{"formula": "Au₃CsS₂", "sg": "C2, no. 5", "xc": "HSEsol", "theoretical minimum vertical gap between the valence and conduction bands [eV]": 3.63, "crystal density [g/cc]": 6.10, "E_hull (compound itself excluded from the hull) [meV per atom]": 35}
{"formula": "B₃O₆Y", "sg": "C2, no. 5", "xc": "HSE06", "theoretical minimum vertical gap between the valence and conduction bands [eV]": 6.90}
{"formula": "As₄CsF₁₃", "sg": "I4̄, no. 82", "xc": "HSE06", "theoretical minimum vertical gap between the valence and conduction bands [eV]": 7.08}
{"formula": "Ag₂Cs₂P₂Zn", "sg": "C2/m, no. 12", "xc": "HSE06", "theoretical minimum vertical gap between the valence and conduction bands [eV]": 2.51, "crystal density [g/cc]": 3.88, "E_hull (compound itself excluded from the hull) [meV per atom]": -17}
{"formula": "Cl₄Cu₂O₂U", "sg": "I4/m, no. 87", "xc": "HSE06", "theoretical minimum vertical gap between the valence and conduction bands [eV]": 2.47}
{"formula": "Ag₂Ca₃P₄Zn₂", "sg": "P3̄m1, no. 164", "xc": "HSE06", "theoretical minimum vertical gap between the valence and conduction bands [eV]": 0.08}
{"formula": "ClTl", "sg": "Cmcm, no. 63", "xc": "r²SCAN+rVV10", "theoretical minimum vertical gap between the valence and conduction bands [eV]": 2.66, "observed": "ClTl (Pm-3m): smallest direct gap = 3.42 eV"}
{"formula": "K₂Se₄SnZn", "sg": "I4̄, no. 82", "xc": "HSE06", "theoretical minimum vertical gap between the valence and conduction bands [eV]": 2.31}
{"formula": "Cs₂NiO₃", "sg": "Cmcm, no. 63", "xc": "r²SCAN", "theoretical minimum vertical gap between the valence and conduction bands [eV]": 0.49}
{"formula": "Br₂Cl₃IZr₂", "sg": "Amm2, no. 38", "xc": "HSE06", "theoretical minimum vertical gap between the valence and conduction bands [eV]": 1.04}
{"formula": "BiCrTeO6", "sg": "P312", "xc": "r²SCAN", "theoretical minimum vertical gap between the valence and conduction bands [eV]": 2.18}
{"formula": "cubic In₂S₄Zn", "sg": "Fd3̄m, no. 227", "xc": "r²SCAN", "theoretical minimum vertical gap between the valence and conduction bands [eV]": 1.98, "observed": "In2S4Zn (hexagonal, P63mc): band gap = 2.4 eV (powder, UV-vis diffuse reflectance)"}
{"formula": "Cs₂InNbSe₄", "sg": "I4̄2m, no. 121", "xc": "HSE06", "theoretical minimum vertical gap between the valence and conduction bands [eV]": 2.07}
{"formula": "Ge₃Hf₅O₁₆", "sg": "P3₁, no. 144", "xc": "HSE06", "theoretical minimum vertical gap between the valence and conduction bands [eV]": 5.71, "crystal density [g/cc]": 9.04, "E_hull (compound itself excluded from the hull) [meV per atom]": 65}
{"formula": "FeIK₂O₆", "sg": "P3̄m1, no. 164", "xc": "r²SCAN+U", "theoretical minimum vertical gap between the valence and conduction bands [eV]": 2.25}
{"formula": "CuLaS₂", "sg": "P2₁/c, no. 14", "xc": "HSE06", "theoretical minimum vertical gap between the valence and conduction bands [eV]": 2.29, "crystal density [g/cc]": 5.33, "E_hull (compound itself excluded from the hull) [meV per atom]": -40, "observed": "density = 5.29 g/cm³ (monoclinic, single crystal, directly measured density)"}
{"formula": "CaCl₄Rb₂", "sg": "I4/mmm, no. 139", "xc": "HSE06", "theoretical minimum vertical gap between the valence and conduction bands [eV]": 6.40}
{"formula": "F₆H₂NaO₆P₃", "sg": "Pbcn, no. 60", "xc": "r²SCAN+rVV10", "theoretical minimum vertical gap between the valence and conduction bands [eV]": 6.52}
{"formula": "P4S13", "sg": "P1", "xc": "PBE+D3", "theoretical minimum vertical gap between the valence and conduction bands [eV]": 1.51}
{"formula": "HgK₂O₄Si", "sg": "C2, no. 5", "xc": "LDA", "theoretical minimum vertical gap between the valence and conduction bands [eV]": 3.04}
{"formula": "GeHg₂Li₂Te₅", "sg": "P1, no. 1", "xc": "r²SCAN", "theoretical minimum vertical gap between the valence and conduction bands [eV]": 1.00}
{"formula": "CaN₂Zn₂", "sg": "P3̄m1, no. 164", "xc": "HSE06", "theoretical minimum vertical gap between the valence and conduction bands [eV]": 1.87, "crystal density [g/cc]": 5.36, "E_hull (compound itself excluded from the hull) [meV per atom]": -52, "observed": "band gap = 1.9 eV (crystalline CaN2Zn2, powder, 300 K, optical absorption)"}
{"formula": "BiGeTe₃", "sg": "R3̄, no. 148", "xc": "HSE06", "theoretical minimum vertical gap between the valence and conduction bands [eV]": 0.83, "theoretical fundamental gap including spin–orbit effects [eV]": 0.15}
{"formula": "INaO₂Tl₄", "sg": "C2/c, no. 15", "xc": "HSE06", "theoretical minimum vertical gap between the valence and conduction bands [eV]": 1.45}